## tetragonal Ir₂SrSi₂ (#139), +3% strain applied along the [100] axis
WC results
volume: 18 Å³/atom

## cubic AlRuCrV (#216)
r²SCAN results
volume: 13 Å³/atom

## orthorhombic CuLuO₃ (#62)
r²SCAN+U results
volume: 11 Å³/atom

## SrCdAg5 (I-4m2)
HSE results
volume: 21 Å³/atom

## cubic ZnCu₂Sc (#225)
r²SCAN results
volume: 14 Å³/atom

## trigonal Pd₇Ge₂Si₂ (#156)
r²SCAN results
volume: 16 Å³/atom

## tetragonal InTiHf₂B (#123)
r²SCAN results
volume: 18 Å³/atom

## TaPt2Pd (Pmmn)
GGA-PBEsol results
volume: 15 Å³/atom

## triclinic Zr₅S₇ (#2)
r²SCAN results
volume: 20 Å³/atom

## tetragonal Pd₂Mg₄Y (#136)
r²SCAN results
volume: 21 Å³/atom

## InGa7Se6S2 (P3m1), +2% uniaxial strain along [11-20]
r²SCAN+D3(BJ)-ATM results
volume: 25 Å³/atom

## orthorhombic Np₂RbBr₇ (#65)
r²SCAN+rVV10 results
volume: 36 Å³/atom

## WZrTe4 (R3m)
r²SCAN+rVV10 results
volume: 28 Å³/atom

## tetragonal Zn₂Au₆Cu (#136)
r²SCAN results
volume: 16 Å³/atom

## orthorhombic Sn₆NiLa₂ (#38)
r²SCAN results
volume: 27 Å³/atom

## monoclinic Ga₃CuK₂Se₆ (#15)
r²SCAN+rVV10 results
volume: 26 Å³/atom
experiment: volume = 26.18 Å³/atom (293 K, diffraction)